{"compound": "SrRe2P2", "space_group": "I4/mmm", "method": "DFT-r2SCAN", "magnetization M [μ_B/atom]": 0.0}
{"compound": "NaOH", "space_group": "Pmn2_1", "method": "DFT-r2SCAN", "remark": "without LO-TO splitting", "maximum zone-center phonon frequency (no LO-TO splitting) [1/cm]": 3743}
{"compound": "Hf", "space_group": "Fm-3m", "method": "optB88-vdW", "Debye temperature ΘD from the average sound velocity [K]": 219.4, "lab value": "Hf (phase not stated): Debye temperature 252 K (low temperature limit)"}
{"compound": "CsBaIrH6", "space_group": "F-43m", "method": "DFT-r2SCAN", "ΔHf [eV atom⁻¹]": -0.6}
{"compound": "NaGa(SO4)2", "space_group": "C2/m", "method": "DFT-r2SCAN", "average volume per atom [Å³ per atom]": 12}
{"compound": "βII-Li2CoSiO4", "method": "DFT-r2SCAN", "theoretical density [g/cm^3]": 3.39, "energy relative to competing phases [meV/atom]": 4, "atomisation energy per atom [eV atom⁻¹]": 5.33}
{"compound": "InSiP2N5", "space_group": "P2_12_12_1", "method": "an independent-particle absorption spectrum (r2SCAN, shifted to HSE06's gap)", "refractive-index anisotropy at 589 nm": 0.099, "index of refraction at 589 nm": 2.41, "calculated optical absorption edge minus bandgap [eV]": 0.26}
{"compound": "Sr3W2O9", "space_group": "R-3c", "method": "DFT-r2SCAN", "theoretical density [g/cm^3]": 6.89, "energy relative to competing phases [meV/atom]": 68, "atomisation energy per atom [eV atom⁻¹]": 6.21}
{"compound": "beta-Mg2Si", "method": "DFT-r2SCAN", "unit-cell edge length a [Å]": 6.328, "theoretical density [g/cm^3]": 2.011, "average nearest-neighbor distance ⟨dNN⟩ [Å]": 2.740, "shortest Si–neighbor distance in the first coordination shell [Å]": 2.740, "first-shell Si bond distance (max.) [Å]": 2.740, "lab value": "a = 6.351 Å (β, cubic, precipitate phase in Al-Mg-Si alloys), density 1.99 g/cm³ (antifluorite)"}
{"compound": "CrB-type NbB", "space_group": "Cmcm", "method": "DFT-PBE", "average volume per atom [Å³ per atom]": 12, "lab value": "volume 11.39 Å³/atom (diffraction)"}
{"compound": "Mn3GaAs", "space_group": "P4/nmm", "method": "DFT-r2SCAN", "theoretical density [g/cm^3]": 6.79, "atomisation energy per atom [eV atom⁻¹]": 3.38, "density of states at the Fermi level [per eV per atom]": 0.527}
{"compound": "Al2UO6", "space_group": "C2/m", "method": "DFT-r2SCAN", "theoretical density [g/cm^3]": 6.70, "energy relative to competing phases [meV/atom]": 26, "atomisation energy per atom [eV atom⁻¹]": 6.55}
{"compound": "TaMoC2", "space_group": "P-6m2", "method": "SevenNet-l3i5 (machine-learned potential)", "frequency of the lowest Γ-point optical mode (negative values denote imaginary frequencies) [1/cm]": 145.6}
{"compound": "Zr2CS MAX phase", "space_group": "P6_3/mmc", "method": "DFT-PBEsol", "thermal pressure coefficient at 300 K (PBEsol) [MPa/K]": 3.36, "magnitude of the average linear CTE at 300 K from PBEsol [ppm/K]": 6.3}
{"compound": "A15 Nb3Os", "space_group": "Pm-3n", "method": "phonons alone in r2SCAN, at 300 K", "electron λ_mfp (300 K, r2SCAN) [nm]": 5.0}
{"compound": "HfTiC", "space_group": "Cmmm", "method": "PET-MAD-S 1.6 (machine-learned potential)", "remark": "without LO-TO splitting", "maximum zone-center phonon frequency (no LO-TO splitting) [1/cm]": 608}
{"compound": "Ti2Ru4GaAs", "space_group": "P4/mmm", "method": "DFT-r2SCAN", "ΔHf [eV atom⁻¹]": -0.7}
{"compound": "BiAsO4", "space_group": "I4_1/amd", "method": "the Bethe-Salpeter equation (on r2SCAN's bands)", "lowest singlet exciton binding energy from the Bethe–Salpeter equation [eV]": 0.465, "splitting between the lowest singlet and the lowest bright exciton [meV]": 0.000, "total oscillator strength density of the lowest-lying bright exciton [per nm³]": 7.07, "lowest bright exciton oscillator strength for optimally polarised light [per nm³]": 10.6, "exciton singlet–triplet splitting [meV]": 226.3}
{"compound": "Rb2SiSb2", "space_group": "Ibam", "method": "r2SCAN+rVV10", "theoretical density [g/cm^3]": 3.82, "energy relative to competing phases [meV/atom]": 47, "atomisation energy per atom [eV atom⁻¹]": 2.82}
{"compound": "IrSbTe", "space_group": "P2_13", "method": "DFT-r2SCAN", "theoretical density [g/cm^3]": 10.94, "energy relative to competing phases [meV/atom]": -89, "atomisation energy per atom [eV atom⁻¹]": 4.46, "lab value": "density 11.2 g/cm³ (pyrite type, 298 K, ordered, X-ray density)"}
{"compound": "LiPb2", "space_group": "I4_1/amd", "method": "r2SCAN, for the best-conducting or the mean polarisation", "energy of the first plasmon for the polarisation of highest conductivity or averaged over polarisations [eV]": 12.31}
{"compound": "BeSn2OF4", "space_group": "P-1", "method": "DFT-HSE06", "calculated minimum vertical gap between the valence and conduction bands [eV]": 4.15}
{"compound": "zinc-blende BP", "space_group": "F-43m", "system": "+0.5% uniaxial strain along [111]", "method": "DFT-PBEsol", "remark": "without LO-TO splitting", "maximum zone-center phonon frequency (no LO-TO splitting) [1/cm]": 811, "lab value": "unstrained BP (zinc blende, F-43m): highest zone-centre phonon 794 cm⁻¹ (300 K, Raman scattering)"}
{"compound": "Cu", "system": "ε_biax = +2.25% in the (001) plane", "method": "DFT-PBEsol", "resistivity ρ at 300 K [μΩ-cm]": 2, "lab value": "unstrained Cu (fcc, Fm-3m): resistivity 1.72 μΩ cm (293 K)"}
{"compound": "rock-salt NaBr", "method": "DFT-PBEsol", "C44 [GPa]": 9.17, "Poisson's ratio (Voigt–Reuss–Hill average)": 0.265, "aggregate compressional wave velocity VP [km s⁻¹]": 3.414, "isotropic aggregate VS [km s⁻¹]": 1.932, "Debye temperature ΘD from the average sound velocity [K]": 216.3, "lab value": "C44 9.7 GPa (rock-salt, single crystal, 293 K), Poisson's ratio 0.254 (rock salt, 300 K, Hill average of single-crystal elastic constants, ultrasonic pulse), longitudinal speed of sound 3.33 km/s (298 K), transverse speed of sound 1.885 km/s (298 K), Debye temperature 225 K (measured at about half the Debye temperature)"}
{"compound": "Cs2LiLuCl6", "space_group": "Fm-3m", "method": "r2SCAN+rVV10", "bulk elastic modulus [GPa]": 27}
{"compound": "cubic Rb2Se", "system": "ε_biax = -2.25% in the (001) plane", "method": "DFT-r2SCAN", "theoretical density [g/cm^3]": 3.267, "average nearest-neighbor distance ⟨dNN⟩ [Å]": 3.456, "shortest Rb–neighbor distance in the first coordination shell [Å]": 3.456, "first-shell Rb bond distance (max.) [Å]": 3.456, "strain component in the direction normal to (001) [%]": 1.838, "lab value": "unstrained Rb2Se (Fm-3m): density 3.22 g/cm³"}
{"compound": "PbNi3O6", "space_group": "R3", "method": "r2SCAN+U", "calculated bandgap energy [eV]": 0.7}
{"compound": "perovskite Ti3AlC", "system": "(001)-plane biaxial strain: -2.25%, cell clamped out of plane", "method": "r2SCAN+rVV10", "electronic DOS in a window of about ±0.2 eV centered on the Fermi energy [states/eV per atom]": 0.538, "strain energy Es [meV/atom]": 20.34, "average in-plane stress (σxx + σyy)/2 (tensile > 0) [GPa]": -10.62}
{"compound": "Np2Se5", "space_group": "P4_2/nmc", "method": "r2SCAN+rVV10", "theoretical density [g/cm^3]": 8.91, "energy relative to competing phases [meV/atom]": -23, "atomisation energy per atom [eV atom⁻¹]": 4.76, "density of states at the Fermi level [per eV per atom]": 0.65}
{"compound": "GaBP2", "space_group": "P3m1", "method": "PBEsol on HSE06 bands+SOC", "spherically averaged electron mobility μn (300 K) [cm²/(V s)]": 472.9, "300 K electron mobility parallel to the basal plane [cm²/(V s)]": 467.1, "electron mobility along the c axis at 300 K [cm²/(V s)]": 484.4, "directionally averaged hole mobility at 300 K [cm²/(V s)]": 633.0, "in-plane (ab) hole mobility at 300 K [cm²/(V s)]": 754.9, "c-axis hole mobility at 300 K [cm²/(V s)]": 389.4}
{"compound": "VTaSi2", "space_group": "P-6m2", "method": "DFT-PBEsol", "frequency of the lowest Γ-point optical mode (negative values denote imaginary frequencies) [1/cm]": 83.32}